Calculated properties

Calculations on PbTl2Ca (P3121, #152) with r²SCAN, for the best-conducting or the mean polarisation yield a lowest plasmon resonance energy (max-conductivity or avg. polarization) of 11.31 eV.

With r²SCAN+U, we obtain for CrSr2O4 (Fd-3m, #227) an atomic volume of 15 Å³ per atom. Measurements on CrSr2O4 (Pna21) find a volume of 14.80 Å³/atom (diffraction).

With r²SCAN+rVV10, we obtain for Ga4SiS4 (Pa-3) a theoretical density of 3.91 g/cm³, a formation energy with respect to competing phases of 23 meV atom⁻¹ and a crystal binding energy relative to isolated atoms of 3.92 eV per atom.

With rev-vdW-DF2, we obtain for a 2D slab of HfSeTe (P3m1, #156) (thickness of 2 layers) a cleavage energy Ecl of 0.4 J/m².

Calculations on B2 RuTi with PBEsol yield a lattice parameter a of 3.044 Å, a theoretical density of 8.765 g/cm³, a mean distance to the closest neighbouring atom of 2.637 Å and a mean separation ⟨d⟩ between titanium and its 8 closest neighbors of 2.637 Å. In the lab, it shows a = 3.06 Å.

With r2SCAN, we obtain for Co4Fe9Y6Sb (I4/mcm, #140) a formation energy from the elements of -0.2 eV per atom.

With TPSS, we obtain for NbPb2ScO6 (Pmm2, #25) ([010] axis strained by +1.6%, remaining dimensions unchanged) (remark: doubtful) a hole conductivity effective mass (directional harmonic mean) of 0.550 m_0.

Calculations on SnKAsS (P3m1, #156) with r2SCAN yield an atomic volume of 30 Å³ per atom.